First-principles data

[DFT (r2SCAN)] La₃RhGa₃Ge₂ (P6̄2m): V/N = 22.5 A^3/atom
[DFT (PBE)] LiF (Fm3̄m): V/N = 8.4 A^3/atom; vs experiment: volume 8.17 Å³/atom (diffraction)
[r²SCAN+rVV10] PuSeI (Pmmn): V/N = 37.1 A^3/atom
[r²SCAN+rVV10] La₈Bi₅Se (I4̄): V/N = 32.8 A^3/atom